- LaMnNS (space group P4/nmm, tetragonal): r²SCAN+rVV10 volume 20 Å³ per atom
- In2PSb (space group R-3m): r2SCAN volume 24 Å³ per atom
- Cs3Na2Ni2F12 (space group Cm, monoclinic): r²SCAN+U volume 17 Å³ per atom
- Li4CoO2F3 (space group R-3m): r²SCAN+rVV10 volume 8 Å³ per atom
- BaCaRh2H6 (space group Fm-3m): PBEsol volume 11 Å³ per atom
- K3VO4 (space group P213): r2SCAN volume 18 Å³ per atom [expt.: K3VO4 (I-42m): volume 17.82 Å³/atom (diffraction)]
- purple plague (AuAl2) (space group Fm-3m, cubic): PBE volume 19 Å³ per atom [expt.: volume 18.00 Å³/atom (diffraction)]
- ordered Hg0.5Zn0.5S (space group P3m1, trigonal): PET-MAD-S 1.6 (machine-learned potential) volume 23 Å³ per atom
- Hf3SnO8 (space group Immm, orthorhombic): PET-OMAD-S (machine-learned potential) volume 12 Å³ per atom
- Cu2PtI4 (space group P-1, triclinic): HSE06+D3 volume 28 Å³ per atom
- TiMoB2O8 (space group Pmma, orthorhombic), no spin: r2SCAN volume 8 Å³ per atom
- LaB3O6 (space group Cccm, orthorhombic): PBE volume 11 Å³ per atom [expt.: LaB3O6 (C2/c): volume 10.53 Å³/atom (diffraction)]
- CaP5 (space group P21/m, monoclinic): PBEsol volume 19 Å³ per atom
- zinc-blende AlP, at 4 GPa: PBEsol volume 20 Å³ per atom
- B2 LuAu, +3% biaxial strain in the (001) plane: PBEsol volume 22 Å³ per atom [expt.: unstrained LuAu (Pm-3m): volume 21.35 Å³/atom (diffraction)]
- CoNiSi4 (space group R-3m, rhombohedral): PET-OMat-S (machine-learned potential) volume 13 Å³ per atom
- Mg15Os6Sb2H36 (space group Pm, monoclinic): r2SCAN volume 10 Å³ per atom
- K2TiF6 (space group P-3m1, trigonal): PBE volume 16 Å³ per atom [expt.: volume 14.63 Å³/atom (diffraction)]
- VNb2N3 (space group P-6m2): PBE volume 10 Å³ per atom
- Sr4Au3 (space group I-43d, cubic): r2SCAN volume 32 Å³ per atom
- AlN, +1% biaxial strain in the (0001) plane: PBE volume 11 Å³ per atom [expt.: unstrained AlN (P63mc): volume 10.43 Å³/atom (diffraction)]
- Si2CSn (space group Fmm2, orthorhombic), +2% uniaxial strain along [001]: rev-vdW-DF2 volume 19 Å³ per atom
- Y3MgRu2 (space group P4/mmm, tetragonal): r2SCAN volume 23 Å³ per atom
- LiRhSe2 (space group P-3m1): optB86b-vdW volume 18 Å³ per atom